DFT results

* WTiSe3Te in P3m1: r2SCAN+rVV10 calculated band gap Eg 0.00 eV
* HfPtSn in F-43m, No. 216: r2SCAN meta-GGA mean atomic volume 21.3 Å^3/atom; vs measured: volume 20.94 Å³/atom (diffraction)
* Ag2CuHF6 in Pmn21, No. 31: r2SCAN meta-GGA mean atomic volume 13.0 Å^3/atom
* Y2MgS4 in Pnma, No. 62: r2SCAN shifted to the HSE06 gap RI at 589 nm (along a) 2.32, refractive index along the b axis at 589 nm 2.34, refractive index along the c axis at 589 nm 2.30
* InGa6As6Sb in R3m, No. 160: GFN1-xTB (tight binding) mean atomic volume 24.9 Å^3/atom
* Li2Ti2NiPdGa2 in P-4m2, No. 115: r2SCAN shifted to the HSE06 gap calculated absorption onset relative to the band gap 0.56 eV, absorption threshold for vertical transitions at α = 10 μm⁻¹ 1.50 eV, direct optical absorption coefficient α at λ = 589 nm 67 per μm, ideal solar cell efficiency η (thickness L = 0.5 μm, direct absorption) 16.4 %
* LiAl4O5(OH)3 in R3m, No. 160: r2SCAN meta-GGA K0 137 GPa
* Tm2O2(CN2) in P-3m1, No. 164: r2SCAN shifted to the HSE06 gap ordinary refractive index at 589 nm 1.85, refractive index along the c axis at 589 nm 2.22
* Al5P2AsSb2 in I-4m2, No. 119: PET-OMAD-S+D3(BJ) (machine-learned potential) elastic tensor component C44 43.69 GPa, ν (Hill average) 0.300, Vickers hardness (empirical model) 4.888 GPa, isotropic aggregate VP 5.573 km/s, S-wave velocity of the polycrystalline material 2.976 km/s, elastic Debye temperature θD 346.0 K
* MgAu8Ga2 in P-1: r2SCAN meta-GGA elastic tensor component C44 33.0 GPa, elastic tensor component C55 30.4 GPa, elastic tensor component C66 31.8 GPa, elastic tensor component C14 2.2 GPa, elastic tensor component C15 -2.3 GPa, elastic tensor component C16 8.7 GPa
* BePo (beryllium polonide) in F-43m, No. 216: HSE06 with spin-orbit coupling where it matters, averaged at 300 K, over all directions HSE06 mean hole effective mass mh* 0.27 m_0
* Ba2In in P-62m, No. 189: r2SCAN+SOC mean atomic volume 46.0 Å^3/atom
* K3Pu2Cl8 in Cmmm, No. 65: r2SCAN+rVV10 E_form -2.36 eV/atom
* K3Sr2RhO6 in C2/m, No. 12: r2SCAN meta-GGA a-axis electron effective mass 3.5 m_0, effective electron mass in the b direction 31 m_0
* LiSnAs in R-3m, No. 166, (10-10) in-plane biaxial strain of -1%: SOGGA lowest optical-branch frequency at the BZ center (negative for an imaginary mode) 67.17 cm⁻¹
* Sr2AgAuO4 in C2/m: DFT-LDA (remark: doubtful) directionally averaged hole effective mass (harmonic mean) 1.464 m_0
* Lu6WO12 in R-3, No. 148: Boltzmann equation in r2SCAN off-diagonal fraction κOD/κL at 300 K (BTE, r2SCAN) 11.49 %, ratio of κL in the most conductive direction to that in the least conductive at 300 K (Boltzmann transport, r²SCAN) 1.31, lowest directional κL at 300 K (r2SCAN, phonon BTE) 3.72 W m⁻¹ K⁻¹, average phonon broadening relative to mode frequency at 300 K from the BTE with the r2SCAN functional 2.46 %, κl,avg at T = 300 K (r²SCAN) 4.1 W m⁻¹ K⁻¹
* CaNbF6 in P-1, No. 2: r2SCAN and HSE06 static εr 5.3
* CuAu-ordered Ga2AsP in P-4m2, No. 115, Mg_Ga defect, at the allowed chemical potentials that minimize its formation energy: r2SCAN with HSE06 band edges (remark: further charges may be stable) energy of formation for net charge -1 with the electron chemical potential at the VBM 1.26 eV
* Zr4Co2In5 in P2/m, No. 10: r2SCAN meta-GGA K0 100 GPa
* Cs2CO3 in Pnma, holes: HSE06 + spin-orbit coupling (remark: The holes are so heavy that they may hop rather than move in bands, which the calculation assumes) S (600 K, doping 1e+18 cm⁻³) 807 μV K⁻¹, S (600 K, doping 1e+19 cm⁻³) 609 μV K⁻¹, S (600 K, doping 1e+20 cm⁻³) 410 μV K⁻¹, S (600 K, doping 1e+21 cm⁻³) 208 μV K⁻¹
* ScHf2Ni9 in R-3m, No. 166: r2SCAN meta-GGA average volume of scandium atoms by Bader partitioning 10.8 Å³, average volume of hafnium atoms by Bader partitioning 13.5 Å³, average volume of nickel atoms by Bader partitioning 13.0 Å³
* LaY2Sb3 in P-3m1: r2SCAN+rVV10 elastic tensor component C11 110 GPa, elastic tensor component C12 31.8 GPa, elastic tensor component C13 45.9 GPa, elastic tensor component C33 96.7 GPa, elastic tensor component C44 52.9 GPa, elastic tensor component C14 19.9 GPa
* KZr5N6 in P-6m2, No. 187: r2SCAN meta-GGA lowest principal resistivity ρ_min at 300 K (phonon scattering only) 90.79 μΩ·cm